The point defect Nb_Ti in ordered Zr₀.₇₅Ti₀.₂₅O₂ in I4̄2m, tetragonal was studied in r2SCAN with HSE06 band edges (remark: further charges may be stable), where its unpaired electron number in the q = +1 state equals 0.00 and its unpaired electron number in the q = 0 state equals 1.
The point defect Pb_Tl in Tl₂AlF₅ in Cmcm, orthorhombic (substitution level 1/8) was studied in DFT-LDA, where its M_tot per cell equals 1 Bohr magnetons and its max. atomic spin moment m_s equals 0.722 Bohr magnetons.
Within DFT-LDA, Rb2OsO2F4 in C2/m (remark: doubtful: it includes the strain energy of another functional's geometry) is found to have a formation energy of -2.24 eV/atom.
MnAuF₆ in C2/c, monoclinic was studied in r2SCAN+U, where its energy above the hull (EAH) equals 40 meV per atom, its calculated density equals 5.63 g/cm³ and its formation energy per atom including spin-orbit coupling equals -1.934 eV/atom.
Within PBEsol+DMFT, TiSiC₂ in R3m, rhombohedral (at 4.5 gigapascals) is found to have a largest long-lived d-shell local moment in the paramagnetic state of 0.000 Bohr magnetons and a maximum instantaneous local moment of a d shell of 1.466 Bohr magnetons.
Within HSE06 hybrid DFT, orthorhombic LaScO3 in Pnma (+1.6% biaxial strain in the (001) plane) is found to have a calculated direct band gap of 5.920 eV, a strain energy of 5.657 meV per atom and an average in-plane stress (tensile positive) of 4.187 GPa. Experiment gives unstrained LaScO3 (Pnma) a band gap of 6.0 eV (onset of optical conductivity).
Within r2SCAN meta-GGA, Ni₃Cu₂Al₂ in C2/m, monoclinic is found to have a cell volume per atom of 11.6 Å³ per atom.
V3OF11 in P21 was studied in r2SCAN+U+rVV10 shifted to the HSE06 gap, where its direct absorption onset at α = 1 μm⁻¹ equals 3.59 eV, its calculated absorption onset relative to the band gap equals 0.03 eV, its direct absorption onset at α = 10 μm⁻¹ equals 4.12 eV, its direct contribution to the absorption coefficient at 589 nm equals 0.00 per μm and its maximum theoretical PV efficiency for a 0.5-micrometer-thick absorber (direct absorption only) equals 0.9 %.
Within r2SCAN+rVV10, trigonal NiTe₂(0001)/rhombohedral Bi(0001) is found to have an interface separation energy of 0.47 J m-2, a shortest distance across the interface of 3.19 angstrom and a contact potential difference Φ(NiTe₂) − Φ(Bi) of 0.58 eV.
the 2D heterostructure PtSeS/PtS₂ was studied in r2SCAN+rVV10, where its areal binding energy equals 14.89 meV/Å^2, its vertical distance between the layers equals 3.296 angstrom and its interfacial dipole shift equals 0.026 eV.
The point defect Ti_Hf in monoclinic hafnium(IV) oxide was studied in r2SCAN with HSE06 band edges (remark: further charges may be stable), where its FWHM at 300 K of the luminescence from hole capture by a centre of charge -1 equals 0.64 eV.
KCuCdTe2 in Pnma was studied in r2SCAN meta-GGA, where its calculated density equals 5.42 g/cm³, its energy above the convex hull of competing phases equals 40 meV per atom and its cohesive energy (E_coh) equals 2.70 eV/atom.
Within r2SCAN with HSE06 band edges, F on O's site in Bi4V2O11 in P-1 (site 2i at 0.02 0.76 0.49, in the growth that favours it most) (remark: further charges may be stable) is found to have a formation energy for E_F in the middle of the band gap of -0.27 eV.
Within r2SCAN+rVV10, Pb₂ThCl₈ in Cm, monoclinic is found to have a m_e*[010] of 0.79 m_0, a m_e* at 18° from the (100) plane normal of 0.93 m_0 and an effective mass of electrons at an angle of 18° to the crystallographic c axis of 2.9 m_0.
Ba₃AlAs₃ in Cmce, orthorhombic (T = 300 K) was studied in r2SCAN+rVV10, where its median free path ℓ of the phonons that carry heat equals 30 nm, its median group velocity v_g of the heat carriers equals 1.8 km s⁻¹ and its median lifetime of heat-carrying phonons equals 14 ps.
Hf₂RuN₃ in I4/mmm, tetragonal was studied in SevenNet-l3i5 (machine-learned potential), where its arithmetic mean of the Voigt and Reuss shear moduli equals 60.84 GPa, its Young's modulus (Voigt–Reuss–Hill average) equals 171.3 GPa, its C11 equals 443.7 GPa, its C12 equals 238.0 GPa, its C13 equals 250.9 GPa and its C33 equals 415.1 GPa.
Within r2SCAN meta-GGA, La₂MgAg₄In₃ in P4̄m2, tetragonal is found to have a nearest-neighbour Ag–In distance of 2.66 angstrom, a nearest-neighbour Mg–Ag distance of 2.76 angstrom and a nearest-neighbour La–In distance of 3.49 angstrom.
Within MACE-MPA-0 (machine-learned potential), LaIrGe in P6₃/mmc, hexagonal is found to have a wavenumber of the lowest-lying optical phonon at the Brillouin zone centre (negative if imaginary) of 31.01 cm^-1.
Within r2SCAN meta-GGA, Mo₂N (dimolybdenum nitride) in Pbcn, orthorhombic is found to have a nearest-neighbour Mo–N distance of 2.05 angstrom.
Zr₃Pt₄ in R3̄, rhombohedral was studied in r2SCAN meta-GGA, where its G equals 38.4 GPa, its elastic modulus (E) equals 108 GPa, its Poisson's ratio (μ) equals 0.40, its calculated density equals 13.8 g/cm³, its bulk modulus (K) equals 188 GPa and its A_U equals 0.59.
LaLuNb2O8 in Cm was studied in r2SCAN meta-GGA, where its hole effective mass m_h* harmonically averaged over directions equals 3.029 m_0, its maximum zone-centre phonon frequency ω_max of the modelled cell equals 862.6 cm^-1 and its excess enthalpy over a mechanical mixture of Cmc21 LaNbO₄ and Cmc21 LuNbO₄ equals 10.70 meV per atom.
Within r2SCAN meta-GGA, Sc₆CrBi₂ in P6̄2m, hexagonal is found to have an average Bader volume per Sc atom of 15.0 Å3, an average Bader volume per Cr atom of 39.9 Å3 and an average Bader volume per Bi atom of 42.4 Å3.
Within r2SCAN meta-GGA, CaHf₂N₃ in P6₃/mmc, hexagonal is found to have a number of 5d electrons per hafnium atom in filled states of 2.2, a mean energy of the filled hafnium 5d states measured from the Fermi level of -4.82 eV, a number of 2p electrons per nitrogen atom in filled states of 4.3 and a mean energy of the filled nitrogen 2p states measured from the Fermi level of -4.68 eV.
WRh₂Cu in I4/mmm, tetragonal was studied in r2SCAN meta-GGA, where its C11 equals 359 GPa, its C12 equals 224 GPa, its C13 equals 240 GPa, its C33 equals 402 GPa, its C44 equals 148 GPa and its C66 equals 183 GPa.
Within r2SCAN meta-GGA, Mn₄Fe₃Al in Immm, orthorhombic is found to have a cell volume per atom of 12.7 Å³ per atom.
Within HSE06 hybrid DFT, CrSO₄·3H₂O in Cc, monoclinic is found to have an ε_∞ of 2.43, a RI of 1.56, a n_max − n_min of 0.037, a reflectance in the transparent region below the gap of 0.047 and an electronic polarisability of 10.7 Å³ per formula unit.
Within r2SCAN meta-GGA, Na₃In₃SnS₈ in R3̄m, rhombohedral is found to have a hole eff. mass (ab plane) of 0.65 m_0 and a m_h* along c of 12 m_0.
Ti6Ga2C in Fm-3m was studied in DFT (PBEsol), where its DOS near E_F (about ±0.2 eV) equals 1.233 states/eV per atom, its spin polarization near the Fermi level equals -23.39 % and its max. atomic spin moment m_s equals 0.222 Bohr magnetons.
inverse perovskite Ba₃SiO was studied in r2SCAN+SOC (remark: The undoped crystal's own electrons and holes change the coefficient by 10 μV/K or more up to 10¹⁹ per cm³ at 600 K and up to 10²⁰ at 900 K, and the second set's often at heavier doping and lower temperature too. Those values, of which some even have their sign reversed, hang on the gap, and on giving electrons and holes the same relaxation time. r2SCAN usually makes a gap too narrow. HSE06 gives these bands a gap of 0.60 eV), where its thermopower S (undoped, T = 300 K) equals -163 uV/K, its thermopower S (undoped, T = 600 K) equals -37 uV/K and its thermopower S (undoped, T = 900 K) equals -18 uV/K.
Within r2SCAN meta-GGA, CaCo₂Ga₃ in Cmcm, orthorhombic is found to have an rms displacement u_rms of Ga along [100] at T = 298 K of 0.093 angstrom, an rms displacement u_rms of Ga along [010] at T = 298 K of 0.087 angstrom and a √⟨u_c²⟩ of Ga at 298 K of 0.080 angstrom.
Ag₂AlGeSe₄ in I4̄, tetragonal was studied in r2SCAN+rVV10, where its formation energy equals -0.37 eV/atom.
Within r2SCAN+U, α-gallium sesquioxide is found to have a magnetic moment per atom of 0.00 μ_B/atom.